First-principles data

According to r²SCAN, tetragonal Al$_2$ZnCr [I-4m2, tetragonal] has a principal component of the electric field gradient at the chromium site of -1.24 ×10²¹ V/m², an EFG asymmetry parameter η at the Cr site of 0.00, a Cr quadrupolar coupling constant C$_Q$ (absolute value) of 4.50 MHz, a highest Cr NQR frequency of 2.25 MHz, a principal component of the electric field gradient at the zinc site of -2.05 ×10²¹ V/m² and an EFG asymmetry parameter η at the Zn site of 0.00.
According to r²SCAN, BaC4O4 [I4/mcm] has a 1D u$_{rms}$(Ba) at 298 K of 0.107 Å, a 1D u$_{rms}$(C) at 298 K of 0.109 Å and a 1D u$_{rms}$(O) at 298 K of 0.131 Å.
At the r2SCAN+rVV10 level, triclinic C$_{14}$H$_{18}$Cl$_2$N$_2$Pd [P-1, triclinic] shows a C 2p orbital occupancy per atom of 2.9, an occupied C 2p band center relative to the valence band maximum of -4.99 eV, a Cl 3p orbital occupancy per atom of 5.6 and an occupied Cl 3p band center relative to the valence band maximum of -1.69 eV.
At the HSE level, tetragonal CuScY [P4/nmm, tetragonal] shows a calculated E$_{gap}$ of 0.0 eV.
At the DFT-LDA level, orthorhombic HfAg$_2$Cs$_2$Se$_4$ [C222, orthorhombic] shows an atomic volume of 29 Å3/atom.
At the HSE level, Rb3Pm3ZrS8 [R-3m] (remark: 4f levels left out) shows a calculated direct gap E$_g$^dir of 2.72 eV.
At the EV93 level, orthorhombic InBiSb$_2$Te$_6$ [Imm2, orthorhombic] shows a N(E) within ~0.2 eV of E$_F$ of 0.459 states/eV per atom.
At the DFT-LDA level, AlBN2 [Pm] (+2% uniaxial strain along [100]) shows a uniaxial stress (+ tensile, − compressive) of 3.296 GPa.
According to r2SCAN+U, the (10-11) calcite-type vanadium borate surface [R-3c, rhombohedral] (a half-occupied layer of BO termination above O, from the bulk band edges) has a surface IP of 6.1 eV.
At the r²SCAN level, orthorhombic FeMn$_3$ [Pmmm, orthorhombic] shows a bulk modulus B of 85 GPa.
According to r²SCAN, tetragonal La$_5$Ge$_3$F [I4/mcm, tetragonal] has a J$_s$ of 0.088 T and a spin polarization at the Fermi level of 62 %.
At the r2SCAN+SOC level, orthorhombic Rh$_6$AlHf$_2$Sc$_3$ [Immm, orthorhombic] (-3.6% biaxial strain in the (010) plane, other dimensions held) shows a N(E) within ~0.4 eV of E$_F$ of 0.552 states/eV per atom, a total energy per atom referenced to zero strain of 50.69 meV atom⁻¹ and an average of the two in-plane principal stresses (tension taken as positive) of -14.81 GPa.
At the DFT-LDA level, Ag2SnTeO6 [R3] (remark: doubtful: it includes the strain energy of another functional's geometry) shows a ΔE$_f$ of -1.2 eV atom⁻¹.
At the r²SCAN level, tetragonal MoLuO$_4$ [I4$_1$/a, tetragonal] shows a magnetization M of 0.0 μ_B/atom.
According to r2SCAN+rVV10 with HSE06 band edges, the Vac$_{Se}$ defect in hexagonal GaZnLa$_3$Se$_7$ [P6$_3$, hexagonal] (site 6c at 0.09 0.57 0.73) (remark: further charges may be stable) has a ZPL energy for electron capture by the +2 charge state of 1.39 eV, an E$_{rel}$ (e⁻ capture at q = +2) of 0.84 eV, an average phonon energy ⟨ħω⟩ for electron trapping at a defect of charge +2 of 6 meV, a lower limit on the Huang–Rhys factor for electron capture by a center of charge +2 of 151.4, a classical barrier for nonradiative electron capture in the +2 charge state of 0.09 eV and a luminescence band maximum for radiative capture of an electron by the defect with charge +2 of 0.56 eV.
At the MACE-MPA-0 (machine-learned potential) level, tetragonal In$_3$PdLa [I4mm, tetragonal] shows a ΔE$_f$ of -0.6 eV atom⁻¹.
At the r²SCAN level, monoclinic Sr$_2$Sb$_2$O$_2$Se$_3$ [C2/m, monoclinic] shows a K/μ of 1.97, a speed of sound (longitudinal) of 3.65 km s⁻¹, a S-wave velocity V$_S$ of 2.01 km s⁻¹, a mean acoustic wave velocity of 2.24 km s⁻¹, a Debye characteristic temperature of 231 K and a lower limit of lattice thermal conductivity of 0.51 W/mK.
At the r²SCAN level, hexagonal Sn$_2$CoTa$_6$ [P-62m, hexagonal] shows a rigidity modulus of 74.4 GPa, a Young modulus of 197 GPa, a Poisson's ratio of 0.32, a mass density of 14.2 g/cm³, a bulk modulus under hydrostatic loading of 187 GPa and a Ranganathan–Ostoja-Starzewski anisotropy index of 0.04.
At the r2SCAN+rVV10 level, a SiGe (110) [F-43m]/Ge (110) [Fd-3m] junction, coincidence cell 2 shows a W$_{sep}$ of 2.28 J/m2, a shortest cross-interface distance d$_{min}$ of 2.42 Å and an interface dipole Δ of 0.24 eV.
At the HSE level, triclinic C$_6$H$_{15}$NO$_2$ [P-1, triclinic] shows a calculated direct gap E$_g$^dir of 6.90 eV and a calculated band gap in the presence of spin-orbit coupling of 6.78 eV.
According to r²SCAN, cubic PtRhMg$_2$ [Fm-3m, cubic] has an atomic volume of 15 Å3/atom.
At the r2SCAN with HSE06 band edges level, the Se$_{Br}$ defect in triclinic MoNdO$_4$Br [P-1, triclinic] (site 2i at 0.24 0.03 0.48, in the growth that favours it most) shows a ΔE$_f$(q = +3) with the Fermi energy at the VBM of 0.14 eV, a ΔE$_f$(q = +2) with the Fermi energy at the VBM of -0.02 eV, a ΔE$_f$(q = +1) with the Fermi energy at the VBM of 0.25 eV, a ΔE$_f$(q = 0) with the Fermi energy at the VBM of 1.71 eV and a ΔE$_f$(q = -1) with the Fermi energy at the VBM of 3.49 eV.
According to GGA-PBEsol, orthorhombic ordered CuIn$_{0.5}$Ga$_{0.5}$Te$_2$ [Pmm2, orthorhombic] has a total-energy difference E − E(ordered I-42m) of 2.068 meV atom⁻¹.
According to r²SCAN, hexagonal TiHfCAs [P6$_3$mc, hexagonal] has a principal component of the electric field gradient at the hafnium site of 0.83 ×10²¹ V/m², an EFG asymmetry parameter η at the Hf site of 0.00, a Hf quadrupolar coupling constant C$_Q$ (absolute value) of 67.8 MHz, a highest Hf NQR frequency of 14.5 MHz, a principal component of the electric field gradient at the titanium site of -0.91 ×10²¹ V/m² and an EFG asymmetry parameter η at the Ti site of 0.00.
At the r²SCAN level, tetragonal NiCrCaAs$_2$ [I-4m2, tetragonal] shows a magnetization M of 0.4 μ_B/atom.
At the r²SCAN level, cubic Zn$_3$Ni$_{20}$P$_6$ [Fm-3m, cubic] shows a Ni–P nearest-neighbor distance of 2.15 Å and a Ni–Zn nearest-neighbor distance of 2.48 Å.
At the r²SCAN level, tetragonal BiPt$_4$Pd$_4$ [I4/mmm, tetragonal] shows a Bi 6p orbital occupancy per atom of 2.9 and a centroid of the occupied Bi 6p PDOS (E$_F$ = 0) of -4.85 eV.
According to SevenNet-0 (machine-learned potential), rhombohedral Hg$_5$Mg$_2$Se$_2$Te$_5$ [R3m, rhombohedral] has an elastic stiffness coefficient c$_{44}$ of 8.77 GPa, a Poisson's ratio ν$_H$ in the Hill approximation of 0.377, a longitudinal wave velocity of the polycrystalline aggregate of 2.774 km s⁻¹, a transverse wave speed c$_T$ in a polycrystalline solid of 1.234 km s⁻¹ and a θ$_D$ from elastic constants of 127.9 K.
At the r²SCAN level, orthorhombic AuGeSe [Pca2$_1$, orthorhombic] shows a perceptual lightness L* of 78, an a* coordinate in CIELAB color space of -1, a b* (CIELAB color) of 6 and a CIELAB chroma C* of 6.
At the r²SCAN level, beta-SrGeP$_2$O$_8$ (+2.4% biaxial strain in the (001) plane) shows an atomic volume of 13 Å3/atom. When unstrained SrGeP2O8 (C2/c) is measured, the volume is 12.17 Å³/atom (293 K, diffraction).
According to r²SCAN, monoclinic Pd$_4$ScSb [C2/m, monoclinic] has a plasma frequency ω$_p$ of 4.69 eV, a √⟨v_F²⟩ of 6.12 ×10⁵ m/s, a ρ·λ of 14.4 ×10⁻¹⁶ Ω m², a minimum plasma energy ħω_p of 4.02 eV, a highest plasma frequency ω$_p$ in any direction of 5.67 eV and a resistivity–mean free path product along the best axis of 10.1 ×10⁻¹⁶ Ω m².
At the r2SCAN+rVV10 level, P42/mnm MoO2(001) on Fm-3m TaN(100) shows a W$_{sep}$ of 2.61 J/m2, a shortest film–substrate distance of 1.89 Å and a work function difference (film minus the substrate) of 1.23 eV.